{"formula": "TaW4Ge2Si8", "sg": "I4/mmm", "case": "Ga dopant on a Ge site, 25% Ga-doped", "xc": "r2SCAN", "a-axis lattice constant [Å]": 3.234, "unit-cell edge length c [Å]": 39.95, "⟨d_NN⟩ (dopant site, 10-fold coordination) [Å]": 2.718, "volumetric strain based on volume per atom [%]": 0.021}
{"formula": "Cr5Ga2C3", "sg": "R-3m", "case": "pressurized to 4 GPa", "xc": "r2SCAN", "a-axis lattice constant [Å]": 2.851, "unit-cell edge length c [Å]": 43.91, "density ρ [g/cc]": 7.016, "mean NN distance [Å]": 2.080, "minimum distance from C to its nearest neighbors [Å]": 1.923, "d_max from C to its first coordination shell [Å]": 2.043}
{"formula": "La2AgAuIn2Ga4", "sg": "C2", "case": "(001) plane strained biaxially by -1.6%", "xc": "r2SCAN", "a-axis lattice constant [Å]": 6.135, "length of lattice vector b [Å]": 11.16, "unit-cell edge length c [Å]": 6.357, "density ρ [g/cc]": 8.325, "mean NN distance [Å]": 2.699, "minimum distance from Au to its nearest neighbors [Å]": 2.471}
{"formula": "KIn(TeO3)2", "sg": "Pnma", "expt.": "a = 13.304, b = 5.834, c = 8.251 Å (298 K, diffraction, on the paper's own axes)", "xc": "r²SCAN+D4", "a-axis lattice constant [Å]": 13.271, "length of lattice vector b [Å]": 5.849, "unit-cell edge length c [Å]": 8.185}
{"formula": "CCl2F3I", "sg": "Cmce", "xc": "r²SCAN+D3(BJ)", "a-axis lattice constant [Å]": 6.885, "length of lattice vector b [Å]": 8.013, "unit-cell edge length c [Å]": 21.33, "density ρ [g/cc]": 3.012, "mean NN distance [Å]": 1.783}
{"formula": "Ga2Al2AsSb3", "sg": "Pm", "xc": "r2SCAN", "a-axis lattice constant [Å]": 8.595, "length of lattice vector b [Å]": 4.272, "unit-cell edge length c [Å]": 12.00}
{"formula": "ordered ZnGe0.5Si0.5As2", "sg": "I-42m", "case": "Al dopant on a Si site, 1/4 substitution", "xc": "r2SCAN", "a-axis lattice constant [Å]": 5.565, "unit-cell edge length c [Å]": 11.41, "⟨d_NN⟩ (dopant site, 4-fold coordination) [Å]": 2.446, "volumetric strain based on volume per atom [%]": 0.543}
{"formula": "Ga6AlBN4As4", "sg": "P1", "case": "(001) plane strained biaxially by -1.5%", "xc": "r2SCAN", "a-axis lattice constant [Å]": 6.614, "length of lattice vector b [Å]": 6.674, "unit-cell edge length c [Å]": 7.082, "density ρ [g/cc]": 5.526, "mean NN distance [Å]": 1.963, "minimum distance from Al to its nearest neighbors [Å]": 1.851}
{"formula": "HfZrIn", "sg": "P4/nmm", "case": "-1.2% biaxial strain in the (110) plane", "xc": "r2SCAN", "a-axis lattice constant [Å]": 4.202, "unit-cell edge length c [Å]": 7.732, "density ρ [g/cc]": 9.358, "mean NN distance [Å]": 2.955, "minimum distance from Hf to its nearest neighbors [Å]": 2.941, "d_max from Hf to its first coordination shell [Å]": 3.320}
{"formula": "Heusler TiPd2Al", "xc": "r2SCAN", "a-axis lattice constant [Å]": 6.211}
{"formula": "rock-salt HfC", "sg": "Fm-3m", "expt.": "a = 4.64 Å (powder, X-ray diffraction)", "xc": "r²SCAN+rVV10", "a-axis lattice constant [Å]": 4.631}
{"formula": "hexagonal tungsten carbide", "expt.": "a = 2.9, c = 2.831 Å (simple hexagonal)", "xc": "optB86b-vdW", "a-axis lattice constant [Å]": 2.912, "unit-cell edge length c [Å]": 2.842}
{"formula": "MgLa3O", "sg": "Pm-3m", "case": "at 1 GPa", "xc": "r2SCAN", "a-axis lattice constant [Å]": 5.094, "density ρ [g/cc]": 5.741, "mean NN distance [Å]": 2.758, "minimum distance from O to its nearest neighbors [Å]": 2.547, "d_max from O to its first coordination shell [Å]": 2.547, "relative volume change [%]": -1.667}
{"formula": "PdCuAsO", "sg": "P4/nmm", "case": "(001) plane strained biaxially by -0.75%", "xc": "r2SCAN", "a-axis lattice constant [Å]": 3.888, "unit-cell edge length c [Å]": 8.680, "density ρ [g/cc]": 6.603, "mean NN distance [Å]": 2.222, "minimum distance from O to its nearest neighbors [Å]": 1.972, "d_max from O to its first coordination shell [Å]": 1.972}
{"formula": "α-germanium monoselenide", "expt.": "a = 10.818, b = 3.833, c = 4.388 Å (powder XRD, on the paper's own axes)", "xc": "revPBE+D3", "remark": "D3 may have made this false", "a-axis lattice constant [Å]": 10.958, "length of lattice vector b [Å]": 3.877, "unit-cell edge length c [Å]": 4.444}
{"formula": "NaF5", "sg": "I41/amd", "xc": "r2SCAN", "a-axis lattice constant [Å]": 5.511, "unit-cell edge length c [Å]": 10.19, "density ρ [g/cc]": 2.531, "mean NN distance [Å]": 1.793, "minimum distance from Na to its nearest neighbors [Å]": 2.334, "d_max from Na to its first coordination shell [Å]": 2.334}
{"formula": "Ag5F4Br", "sg": "I4/m", "xc": "r2SCAN", "a-axis lattice constant [Å]": 7.940, "unit-cell edge length c [Å]": 5.192, "density ρ [g/cc]": 7.054, "mean NN distance [Å]": 2.382}
{"formula": "CrWPt2", "sg": "C2/m", "xc": "PBEsol", "a-axis lattice constant [Å]": 5.350, "length of lattice vector b [Å]": 7.919, "unit-cell edge length c [Å]": 2.702, "density ρ [g/cc]": 18.16, "mean NN distance [Å]": 2.675, "average nearest-neighbor distance around Cr (CN = 12) [Å]": 2.726}
{"formula": "ordered KLiSe0.5Te0.5", "sg": "P4mm", "xc": "HSE06", "a-axis lattice constant [Å]": 4.661, "unit-cell edge length c [Å]": 7.508, "density ρ [g/cc]": 3.040, "mean NN distance [Å]": 2.945}
{"formula": "MnCoPtNi", "sg": "Pmmm", "case": "+0.75% biaxial strain in the (001) plane", "xc": "r2SCAN", "a-axis lattice constant [Å]": 3.626, "length of lattice vector b [Å]": 3.770, "unit-cell edge length c [Å]": 3.794, "density ρ [g/cc]": 11.77, "mean NN distance [Å]": 2.615, "minimum distance from Co to its nearest neighbors [Å]": 2.615}
{"formula": "orthorhombic silicon diselenide", "expt.": "a = 5.998, b = 9.669, c = 5.851 Å (diffraction, on the paper's own axes)", "xc": "r²SCAN0", "a-axis lattice constant [Å]": 6.190, "length of lattice vector b [Å]": 10.142, "unit-cell edge length c [Å]": 5.852}
{"formula": "Zr4SnC2Se", "sg": "P-6m2", "xc": "r2SCAN", "a-axis lattice constant [Å]": 3.430, "unit-cell edge length c [Å]": 13.61, "density ρ [g/cc]": 7.027, "mean NN distance [Å]": 2.483, "minimum distance from Zr to its nearest neighbors [Å]": 2.327, "d_max from Zr to its first coordination shell [Å]": 2.328}
{"formula": "V3Cr5", "sg": "P4/mmm", "case": "(110) plane strained biaxially by +1%", "xc": "r2SCAN", "a-axis lattice constant [Å]": 2.869, "unit-cell edge length c [Å]": 11.68, "density ρ [g/cc]": 7.133, "mean NN distance [Å]": 2.455, "minimum distance from V to its nearest neighbors [Å]": 2.480, "d_max from V to its first coordination shell [Å]": 2.556}
{"formula": "C30H12O4", "sg": "P-1", "expt.": "a = 9.009, b = 9.437, c = 12.056 Å (single crystal, 298 K, synchrotron single-crystal X-ray diffraction, on the paper's own axes)", "xc": "rVV10", "a-axis lattice constant [Å]": 8.929, "length of lattice vector b [Å]": 9.379, "unit-cell edge length c [Å]": 11.89, "density ρ [g/cc]": 1.658, "mean NN distance [Å]": 1.222, "minimum distance from C to its nearest neighbors [Å]": 1.083}
{"formula": "PdCu8", "sg": "I4/mmm", "xc": "r2SCAN", "a-axis lattice constant [Å]": 7.673, "unit-cell edge length c [Å]": 3.626, "density ρ [g/cc]": 9.564, "mean NN distance [Å]": 2.510, "separation of the closest pair of atoms [Å]": 2.499}
{"formula": "Ta2CSeTe", "sg": "P3m1", "xc": "r²SCAN+D3(BJ)", "a-axis lattice constant [Å]": 3.364, "unit-cell edge length c [Å]": 9.333, "density ρ [g/cc]": 10.54, "mean NN distance [Å]": 2.430}
{"formula": "Ca3LaNP2", "sg": "Immm", "xc": "r2SCAN", "a-axis lattice constant [Å]": 4.667, "length of lattice vector b [Å]": 4.796, "unit-cell edge length c [Å]": 15.01, "density ρ [g/cc]": 3.313, "mean NN distance [Å]": 2.567}
{"formula": "CdAg3", "sg": "P63/mmc", "case": "+0.75% biaxial strain in the (0001) plane", "xc": "r2SCAN", "a-axis lattice constant [Å]": 5.905, "unit-cell edge length c [Å]": 4.793, "density ρ [g/cc]": 10.00, "mean NN distance [Å]": 2.933, "minimum distance from Ag to its nearest neighbors [Å]": 2.928, "d_max from Ag to its first coordination shell [Å]": 2.977}
{"formula": "U3Si2C2", "sg": "I4/mmm", "expt.": "a = 3.574, c = 18.882 Å (single crystal, X-ray diffraction)", "xc": "PBEsol", "a-axis lattice constant [Å]": 3.607, "unit-cell edge length c [Å]": 16.52, "density ρ [g/cc]": 12.28, "mean NN distance [Å]": 2.104}
{"formula": "ThCu2P2", "sg": "P-3m1", "expt.": "a = 4.028, c = 6.469 Å (diffraction)", "xc": "r2SCAN", "a-axis lattice constant [Å]": 4.009, "unit-cell edge length c [Å]": 6.487, "density ρ [g/cc]": 7.743, "mean NN distance [Å]": 2.486}
{"formula": "Al3NPAs", "sg": "P3m1", "case": "(11-20) plane strained biaxially by +1%", "xc": "r2SCAN", "a-axis lattice constant [Å]": 3.681, "unit-cell edge length c [Å]": 9.169, "density ρ [g/cc]": 3.129, "mean NN distance [Å]": 2.148, "minimum distance from P to its nearest neighbors [Å]": 2.299, "d_max from P to its first coordination shell [Å]": 2.361}
{"formula": "BaMgGa", "sg": "P4/nmm", "xc": "r2SCAN", "a-axis lattice constant [Å]": 4.762, "unit-cell edge length c [Å]": 8.081, "density ρ [g/cc]": 4.193, "mean NN distance [Å]": 3.098, "average nearest-neighbor distance around Ga (CN = 4) [Å]": 2.875}